{"compound": "HfTaGaC", "space_group": "P3̄m1, trigonal", "system": "+1% biaxial strain parallel to (112̄0)", "method": "PET-MAD-S 1.6 (machine-learned potential)", "softest optical mode frequency at q = 0 (negative if unstable) [cm^-1]": 57.27}
{"compound": "Rh₅AgSn₂", "space_group": "Pbam, orthorhombic", "method": "DFT (r2SCAN)", "formation energy from the elements [eV per atom]": -0.18}
{"compound": "Lu(OH)Se", "space_group": "P2₁/m, monoclinic", "method": "DFT (r2SCAN)", "nearest-neighbour bond length d(O–H) [angstrom]": 0.97, "nearest-neighbour bond length d(Lu–O) [angstrom]": 2.30, "nearest-neighbour bond length d(H–Se) [angstrom]": 2.74}
{"compound": "hexagonal Ru₂B₃(101̄1)/fcc Pd(100) interface", "method": "r2SCAN+rVV10", "interfacial work of separation [J/m2]": 4.47, "shortest distance across the interface [angstrom]": 1.99, "V_CPD [eV]": 0.15}
{"compound": "BaLaTi2S5", "space_group": "P4/mmm", "method": "SevenNet-l3i5 (machine-learned potential)", "Voigt–Reuss–Hill shear modulus [GPa]": 28.37, "E_VRH [GPa]": 74.20, "c11 [GPa]": 154.5, "c12 [GPa]": 78.18, "c13 [GPa]": 29.19, "c33 [GPa]": 68.75}
{"compound": "Y₈Sb₃AsTe₄", "space_group": "R3̄m, rhombohedral", "method": "r2SCAN+rVV10", "imaginary part of the interband dielectric function at 3 eV": 7.3, "imaginary part of the interband dielectric function at 5 eV": 10}
{"compound": "ZrCoP", "space_group": "Pnma", "method": "r2SCAN+SOC", "remark": "The undoped crystal's own electrons and holes change the coefficient by 10 μV/K or more up to 10²¹ per cm³ at 300 K, up to 10²¹ at 600 K and up to 10²¹ at 900 K, and the second set's often at heavier doping and lower temperature too. Those values, of which some even have their sign reversed, hang on the overlap, and on giving electrons and holes the same relaxation time. r2SCAN can close a real gap. HSE06 gives these bands no gap", "undoped electrical conductivity over relaxation time along the a axis at 300 K [×10¹⁸ per Ω m s]": 13, "undoped electrical conductivity over relaxation time along the a axis at 600 K [×10¹⁸ per Ω m s]": 14, "undoped electrical conductivity over relaxation time along the a axis at 900 K [×10¹⁸ per Ω m s]": 17, "intrinsic σ/τ along b at 300 K [×10¹⁸ per Ω m s]": 27, "intrinsic σ/τ along b at 600 K [×10¹⁸ per Ω m s]": 36, "intrinsic σ/τ along b at 900 K [×10¹⁸ per Ω m s]": 46}
{"compound": "IrSbSe", "space_group": "Pca21", "system": "electrons", "method": "r2SCAN+SOC", "remark": "The undoped crystal's own electrons and holes change the coefficient by 10 μV/K or more up to 10¹⁸ per cm³ at 900 K, and the second set's often at heavier doping and lower temperature too. Those values hang on the gap, and on giving electrons and holes the same relaxation time. r2SCAN usually makes a gap too narrow. HSE06 gives these bands a gap of 1.55 eV", "maximum power factor per unit relaxation time (PF/τ) at 300 K [×10¹⁰ W/(m K² s)]": 6.9, "maximum power factor per unit relaxation time (PF/τ) at 600 K [×10¹⁰ W/(m K² s)]": 24, "maximum power factor per unit relaxation time (PF/τ) at 900 K [×10¹⁰ W/(m K² s)]": 47}
{"compound": "SrCuGe", "space_group": "P6̄m2, hexagonal", "method": "DFT (r2SCAN)", "bulk elastic modulus [GPa]": 58}
{"compound": "LiTi₈O₁₆", "space_group": "P1, triclinic", "method": "r2SCAN+U", "magnetic polarization J [T]": 0.044}
{"compound": "Ac₂UO₆", "space_group": "Immm, orthorhombic", "method": "hybrid DFT (HSE06)", "calculated direct band gap [eV]": 3.19, "calculated fundamental gap including spin–orbit effects [eV]": 2.90, "calculated minimum direct band gap with spin-orbit coupling [eV]": 3.00}
{"compound": "manganese aluminum boride MAB phase", "system": "(100) biaxial strain, ε∥ = +2.4%, ε⊥ = 0", "method": "DFT (r2SCAN)", "DOS near EF (about ±0.2 eV) [states/eV per atom]": 0.350, "degree of spin polarisation around EF [%]": 65.63, "maximum local spin moment [μ_B]": 0.572, "expt.": "unstrained Mn2AlB2 (Cmmm): ordered moment 0.71 μB (for Mn, at 1.6 K, by neutron diffraction)"}
{"compound": "In₃Al₂GaSb₆", "space_group": "P31m, trigonal", "system": "+0.75% biaxial strain parallel to (0001)", "method": "DFT (PBEsol)", "softest optical mode frequency at q = 0 (negative if unstable) [cm^-1]": 33.59}
{"compound": "Si₀.₅Li₀.₂₅Sr₀.₂₅O₁.₃₈ glass", "method": "r2SCAN+rVV10", "remark": "a learned potential made the glass", "Cahill minimum lattice thermal conductivity at 300 K [W/m-K]": 0.97, "high-temperature limit of the Cahill-Pohl minimum thermal conductivity [W/m-K]": 1.1, "longitudinal sound velocity [km/s]": 5.33, "shear sound velocity [km/s]": 2.91}
{"compound": "Ba3Sn4Bi4", "space_group": "Immm", "method": "r2SCAN+rVV10", "imaginary part of the interband dielectric function at 3 eV": 16, "imaginary part of the interband dielectric function at 5 eV": 6.4}
{"compound": "Cd₂Ge₂AsP₃", "space_group": "C2, monoclinic", "method": "DFT (PBEsol)", "softest optical mode frequency at q = 0 (negative if unstable) [cm^-1]": 53.86}
{"compound": "SnGe₃Si₆", "space_group": "I4̄m2, tetragonal", "system": "uniaxial strain ∥ [110]: -2%", "method": "GFN1-xTB (tight binding)", "remark": "doubtful: the gap is so narrow that the bands may be crossed or inverted", "calculated band gap Eg [eV]": 0.08}
{"compound": "Ba2Ca3O5", "space_group": "I4/mmm", "method": "DFT (r2SCAN)", "formation energy from the elements [eV per atom]": -2.82}
{"compound": "TiMoCo₆", "space_group": "P6̄m2, hexagonal", "method": "MACE-MPA-0 (machine-learned potential)", "formation energy from the elements [eV per atom]": -0.14}
{"compound": "4Hb-tantalum diselenide", "space_group": "P6₃/mmc, hexagonal", "system": "vanadium-on-Ta substitution (site 2 of 2), 6.25% V-doped", "method": "rVV10", "remark": "doubtful", "net spin magnetisation per cell [μ_B]": 2.469}
{"compound": "Co₆AlGe", "space_group": "P4/mmm, tetragonal", "method": "DFT (r2SCAN)", "magnetic polarization J [T]": 1.18, "spin polarization at the Fermi level [%]": -34}
{"compound": "EuBe₂P₂", "space_group": "P3̄m1, trigonal", "method": "DFT (r2SCAN)", "electric field gradient Vzz at Eu [×10²¹ V/m²]": -5.74, "η of the EFG at Eu": 0.00, "magnitude of e²qQ/h at the Eu site [MHz]": 125, "highest zero-field quadrupole resonance frequency of the Eu nuclei [MHz]": 37.6, "electric field gradient Vzz at Be [×10²¹ V/m²]": 0.00, "electric field gradient Vzz at P [×10²¹ V/m²]": -0.69}
{"compound": "Rb₄VTe₄", "space_group": "P4₂/nmc, tetragonal", "method": "r2SCAN+rVV10", "size of the spin moment per vanadium atom with spin-orbit interaction included [μ_B]": 1.21, "spin contribution to the total magnetic moment with SOC [μB per formula unit]": 1.02}
{"compound": "GaTe0.886S0.114", "space_group": "P63/mmc", "system": "random alloy", "method": "r2SCAN+rVV10", "E_mix [meV atom⁻¹]": 12.9, "interaction parameter Ω [eV per shared site]": 0.257, "density [g/cm³]": 5.24, "(V − V_Vegard)/V_Vegard [%]": 0.7}
{"compound": "LaRuGeF", "space_group": "P4/nmm, tetragonal", "method": "DFT (r2SCAN)", "plasma frequency [eV]": 2.24, "square root of the mean-square Fermi velocity [×10⁵ m/s]": 3.45, "electrical resistivity times electron MFP [×10⁻¹⁶ Ω m²]": 37.0, "smallest principal plasma frequency [eV]": 1.16, "max. plasma freq. [eV]": 2.61, "resistivity × MFP along the best axis [×10⁻¹⁶ Ω m²]": 29.2}
{"compound": "rock-salt neodymium monosulfide", "method": "DFT (r2SCAN)", "nearest-neighbour bond length d(Nd–S) [angstrom]": 2.88}
{"compound": "Ag₂ReF₆", "space_group": "P3̄m1, trigonal", "method": "OFR2", "calculated band gap Eg [eV]": 0.73}
{"compound": "AgCuGa₂Se₄", "space_group": "I4̄, tetragonal", "method": "DFT (r2SCAN)", "net magnetization [μB/atom]": 0.00}
{"compound": "Mo", "space_group": "Im-3m", "method": "hybrid DFT (HSE06)", "mean atomic volume [Å3/atom]": 15.4, "expt.": "volume 15.58 Å³/atom (diffraction)"}
{"compound": "InSbTe4", "space_group": "C2/m", "method": "DFT (PBEsol)", "formation energy from the elements [eV per atom]": -0.10}
{"compound": "baddeleyite-type hafnium dioxide", "system": "Ni-on-Hf substitution (NiHf)", "method": "r2SCAN with HSE06 band edges", "(2-/4-) level relative to the valence band maximum [eV]": 5.35, "(2-/4-) level's depth below the conduction band minimum [eV]": 0.33}
{"compound": "La₅Ni₆In₁₁", "space_group": "Cmmm, orthorhombic", "method": "DFT (r2SCAN)", "La 5d partial density of states at the Fermi level per eV per La atom": 0.39, "La 4f partial density of states at the Fermi level per eV per La atom": 0.046, "Ni 3d partial density of states at the Fermi level per eV per Ni atom": 0.37, "In 5s partial density of states at the Fermi level per eV per In atom": 0.032, "In 5p partial density of states at the Fermi level per eV per In atom": 0.19}